DFT results

BaCuP$_3$Si$_2$ (P2$_1$/m)
functional: r2SCAN
formation energy from the elements: -0.6 eV per atom

α-tin (Fd$\bar{3}$m)
functional: PBE
cell volume per atom: 37 Å³ per atom
measured: volume 34.19 Å³/atom (diffraction)

H$_3$O$_3$V (R3c)
functional: a learned potential, on a structure that the potential relaxed and DFT didn't
volume of the MLFF-optimized structure without DFT optimization: 7.69 Å³ per atom
formation energy from a machine-learning potential on its own relaxed structure without DFT relaxation: -1.604 eV per atom
MLP-predicted formation energy with respect to competing phases for a structure relaxed by the MLP only, without DFT: 48 meV atom⁻¹

BGe$_3$Ta$_3$V$_2$ (P6$_3$/mcm)
functional: PBE
net magnetic moment μ: 0.0 μB/atom

lead hafnate (PbHfO$_3$) (I4/m)
functional: r2SCAN
net magnetic moment μ: 0.0 μB/atom

ScInN2 (P3m1)
functional: MACE-MPA-0+D3(BJ) (machine-learned potential)
lowest optical-branch frequency at the BZ center (negative for an imaginary mode): 111.9 1/cm

cadmium telluride (CdTe), at 4.5 GPa
functional: r2SCAN
effective mass of electrons: 0.10 m_0
measured: CdTe (F-43m) at ambient pressure: electron mass 0.096 m_e (298 K, density-of-states)

B$_2$IrLuO$_6$ (R$\bar{3}$)
functional: HSE06
calculated E$_{gap}$: 3.9 eV

CdHgZnTe3 (Imm2), +1.5% biaxial strain in the (001) plane
functional: GLLB-SC
direction-averaged hole mass m$_h$ (harmonic mean): 0.114 m_0

Ge$_2$S$_4$Sb$_2$Se (Cm)
functional: PBE
remark: doubtful: it includes the strain energy of another functional's geometry
mixing energy relative to Ge$_2$Sb$_2$Se$_5$ and Ge$_2$Sb$_2$S$_5$ in the Cm structure: 7.871 meV atom⁻¹

Ba2RhI2 (R-3m)
functional: vdW-DF3-opt2
net magnetic moment μ: 0.0 μB/atom

CrLiO$_4$Rb (P31c)
functional: PBE
formation energy from the elements: -2.1 eV per atom

InS (R3m), sheet, 1 layer
functional: PBE+D3(BJ)
cleaving energy: 0.3 J/m²

aluminum phosphate (AlPO$_4$) (P$\bar{3}$)
functional: r2SCAN
formation energy from the elements: -2.8 eV per atom
measured: AlPO4 (phase not stated): formation enthalpy -2.9949 eV/atom (single crystal, 298 K)

BiPbSbTe$_4$ (R$\bar{3}$m)
functional: r2SCAN
net magnetic moment μ: 0.0 μB/atom

LiAlF4 (C2221)
functional: r2SCAN
crystal density: 2.80 g cm⁻³
ΔE vs. competing phases: 19 meV atom⁻¹
atomisation energy per atom: 5.08 eV per atom

GePtZr (F$\bar{4}$3m), uniaxial strain ε = -1% along [110]
functional: SevenNet-l3i5 (machine-learned potential)
lowest optical-branch frequency at the BZ center (negative for an imaginary mode): 168.8 1/cm

Mn2AlReO6 (P21/c)
functional: r2SCAN
crystal density: 7.00 g cm⁻³
atomisation energy per atom: 5.59 eV per atom

La2Mn2Si2O (P42/nmc)
functional: r2SCAN
crystal density: 5.46 g cm⁻³
atomisation energy per atom: 5.03 eV per atom
electronic DOS g(E$_F$): 0.579 per eV per atom

GdN$_2$SV (Cmcm)
functional: PBE
calculated E$_{gap}$: 0.0 eV

CaCs$_2$O$_7$Ta$_2$ (Fmm2)
functional: r2SCAN
formation energy from the elements: -2.9 eV per atom

CuF$_6$Rb$_2$ (I4/mmm)
functional: r2SCAN
crystal density: 3.85 g cm⁻³
ΔE vs. competing phases: -35 meV atom⁻¹
atomisation energy per atom: 3.40 eV per atom

FeNiSe$_4$ (P2$_1$/c)
functional: r2SCAN+rVV10
crystal density: 7.05 g cm⁻³
ΔE vs. competing phases: 7 meV atom⁻¹
atomisation energy per atom: 3.78 eV per atom

tI-Na$_2$Sn$_5$Zn
functional: PBE
cell volume per atom: 30 Å³ per atom

PbGeTeSe (Pmn21)
functional: PBE
crystal density: 6.92 g cm⁻³
atomisation energy per atom: 3.24 eV per atom

Ti2InC (P63/mmc)
functional: LDA
N(E) within ~0.2 eV of E$_F$: 0.311 states/eV per atom

HS$_2$Sm (P2$_1$/m)
functional: HSE06
remark: 4f levels left out
calculated lowest direct bandgap: 2.99 eV

MoO$_3$·H$_2$O (C2)
functional: r2SCAN+rVV10
potential well depth ΔE of the polar state: 4.4 meV atom⁻¹
polarization switching barrier: 4.4 meV atom⁻¹

BPS$_2$Se$_2$ (C2)
functional: r2SCAN+rVV10
compression modulus: 40 GPa

Au$_2$CdLu$_2$ (P4/mbm), ISPIN = 1
functional: r2SCAN
crystal density: 12.88 g cm⁻³
atomisation energy per atom: 4.10 eV per atom
electronic DOS g(E$_F$): 0.70 per eV per atom

Ac4BiO4Br (C2/m)
functional: r2SCAN
crystal density: 8.40 g cm⁻³
ΔE vs. competing phases: 24 meV atom⁻¹
atomisation energy per atom: 6.02 eV per atom

B$_2$C$_2$Sc (P4/mbm)
functional: PET-OMAD-S (machine-learned potential)
compression modulus: 189 GPa